Computed values

Crystal & Symmetry & Theory & Remark & Net magnetic moment [μB/atom] & experimental value \\
\hline
Ti$_{7}$TaC$_{8}$ & Fm$\bar{3}$m & r2SCAN meta-GGA & - & 0.00 & - \\
TiSTe & P$\bar{6}$m2 & HSE06+D3(BJ) & - & 0.01 & - \\
lanthanum manganite & Pm$\bar{3}$m & r2SCAN meta-GGA & - & 0.80 & - \\
LiCaMgAlS$_{4}$ & Pc & r2SCAN meta-GGA & - & 0.00 & - \\
hexagonal Fe$_{3}$Sn & - & PBEsol+SOC & - & 1.75 & net moment 1.7 μB/atom (at 2 K, by SQUID magnetometry, on a single crystal) \\
MnGa$_{3}$ & P4$_{2}$/mnm & DFT (PBEsol) & - & 0.25 & - \\
Ti8ON3 & C2/m & r2SCAN meta-GGA & - & 0.00 & - \\
Mn$_{2}$SBr$_{2}$ & I$\bar{4}$m2 & r2SCAN+rVV10 & - & 0.00 & - \\
Ho$_{3}$Mn$_{9}$Co$_{2}$B$_{4}$ & P6/mmm & r2SCAN meta-GGA & 4f moments left out & 1.46 & - \\
AgFeBr$_{5}$ & C2/c & r2SCAN+U+rVV10 & - & 0.00 & - \\
Tl$_{2}$RuBr$_{2}$Cl$_{4}$ & C2/m & r2SCAN+rVV10 & - & 0.00 & - \\
GdTiSbO$_{6}$ & P312 & r2SCAN meta-GGA & the magnetic order is undecided & 0.78 & - \\
Sc$_{6}$In$_{2}$O & Fm$\bar{3}$m & r2SCAN meta-GGA & - & 0.42 & - \\
Ta$_{4}$RePt$_{2}$ & I4/mmm & r2SCAN meta-GGA & - & 0.00 & - \\
Ca$_{2}$ZrO$_{3}$ & Pm & r2SCAN meta-GGA & - & 0.00 & - \\
BiRhSbO$_{6}$ & P$\bar{3}$1c & r2SCAN meta-GGA & - & 0.11 & - \\